Calculated properties

Q: What does LDA give for cubic NaH (Fm-3m, #225)?
A: The mean electron mass is 0.44 m_e.

Q: What does TPSS give for VZrTi2N4 (P4/mmm) (remark: doubtful: it includes the strain energy of another functional's geometry)?
A: The energy of formation is -1.55 eV/atom.

Q: What does derived from a calculation of effective masses (r2SCAN on HSE06+D3's structure, without spin-orbit coupling) give for monoclinic ordered Hg0.5Zn0.5I2 (P21/m, #11)?
A: The mean hole mass within the layers in r2SCAN is 0.89 mₑ.

Q: What does r2SCAN+rVV10 give for CsCl-type TlCl?
A: The density is 7.29 g/cm³, the energy above competing phases is -217 meV/atom and the cohesive energy is 3.05 eV/atom.
Experiment gives it a density of 7 g/cm³ (CsCl type (B2)) and a cohesive energy of 2.6 eV per atom.

Q: What does rev-vdW-DF2 give for CdSnS2 (P-4m2)?
A: The volume is 30.3 Å³/atom.

Q: What does PBEsol give for Lu (P63/mmc) (+1% uniaxial strain along [0001])?
A: The phonon-limited resistivity at 300 K is 40.9 μΩ cm.
In the lab, unstrained Lu (P63/mmc) shows a resistivity of 58 μΩ cm (293 K).

Task: estimate the PBEsol result for trigonal TaWMo (P3m1, #156).
Answer: density of states within about 0.2 eV of the Fermi level 0.460 states/eV per atom, mean Fermi velocity 7.532 10⁵ m/s, Drude plasma energy (mean over directions) 7.288 eV, Drude plasma energy (in the basal plane) 7.147 eV, Drude plasma energy (along c) 7.562 eV and resistivity times mean free path, ρλ (mean over directions) 8.368 10⁻¹⁶ Ω m²

Task: estimate the HSE06 result for tetragonal LiMgN (P4/nmm, #129).
Answer: theoretical least direct gap 2.15 eV
Experimentally, LiMgN (alloy, Fm-3m) has a band gap of 3.3 eV.

Q: What does r2SCAN give for LiOCN (I-4)?
A: The density is 1.65 g/cm³ and the cohesive energy is 5.27 eV/atom.

Task: estimate the PBEsol, at 300 K with vibrations result for tetragonal CaAlAcO4 (I4mm, #107).
Answer: volume at 300 K with vibrations by PBEsol 12.75 Å³ per atom

Q: What does derived from perturbation theory for the dielectric response (r2SCAN) give for tetragonal KTlTe2 (I4/mcm, #140)?
A: The largest principal refractive index is 3.68 and the mean Born charge of Tl is 3.37 e.

Task: estimate the PBE+D3 result for tetragonal InGa2AlAs4 (P-4m2, #115) (same cell size and shape as InGa2AlP4).
Answer: theoretical band gap 0.96 eV

Task: estimate the rSCAN result for NaCl-type ZnSe.
Answer: energy of formation -0.52 eV/atom
As measured, ZnSe (F-43m) has a formation enthalpy of -38 kcal/mol (298 K).

Q: What does PBEsol give for zinc-blende GaAs (F-43m) (-0.5% uniaxial strain along [110])?
A: The shear modulus (Hill average) is 43.08 GPa, the Young's modulus (Hill average) is 107.4 GPa, the energy relative to the unstrained cell is 0.243 meV/atom, the Poisson's ratio (Hill average) is 0.247 and the longitudinal speed of sound in a polycrystal is 4.918 km/s.
Experimentally, unstrained GaAs (F-43m) has a shear modulus of 46.6 GPa, a Poisson's ratio of 0.23 and a longitudinal speed of sound of 5.24 km/s. Experimentally, unstrained GaAs (zincblende, F-43m) has a Young's modulus of 120 GPa.

Task: estimate the HSE06@PBE result for monoclinic Sr2Bi2O5 (P21/c, #14) (same cell size and shape as Ba2Bi2O5).
Answer: theoretical band gap 3.20 eV

Task: estimate the PBE+D3(BJ) result for a sheet of MoTe2 (P21/m) (1 layer).
Answer: cleavage energy 0.59 J/m2

Q: What does the Bethe-Salpeter equation (on r2SCAN's bands) give for triclinic Hg3PoF6 (P1, #1)?
A: The binding energy of the lowest singlet exciton by the Bethe-Salpeter equation is 0.621 eV, the height of the first bright exciton above the lowest singlet is 0.000 meV, the total oscillator strength of the first bright exciton is 6.13 per nm³, the best-polarised oscillator strength of the first bright exciton is 18.4 per nm³ and the height of the lowest singlet exciton above the lowest triplet is 656.7 meV.

Task: estimate the r2SCAN result for rhombohedral Cd3(AsO4)2 (R-3m, #166).
Answer: energy of formation -1.38 eV/atom
In the lab, Cd3(AsO4)2 (phase not stated) shows a formation enthalpy of -1934.3 kJ/mol (298.15 K).

Task: estimate the r2SCAN result for L11 PtAg.
Answer: net moment 0.00 μB/atom

Q: What does HSEsol give for a (11-20)-oriented slab of ordered GaAs0.5Sb0.5 (approx. thickness: 8 Å, orientation: {110} (parent cubic basis), substitution: P for outermost As)?
A: The electron affinity is 3.86 eV.

Task: estimate the r2SCAN result for hexagonal Os6GaB3 (P-6m2, #187).
Answer: shear modulus 203 GPa and Young's modulus 509 GPa

Task: estimate the PBE result for RbMnCl4 (R-3).
Answer: density 2.62 g/cm³, energy above competing phases 13 meV/atom and cohesive energy 3.11 eV/atom

Q: What does PBE0@PBE give for tetragonal GaAl2PAs2 (I-4m2, #119) (biaxial ε∥ = +3%, (001) plane)?
A: The theoretical band gap is 2.20 eV.

Q: What does HSE06 give for TlCaF3 (Pm-3m)?
A: The theoretical least direct gap is 5.79 eV, the density is 5.55 g/cm³ and the energy above competing phases is 27 meV/atom.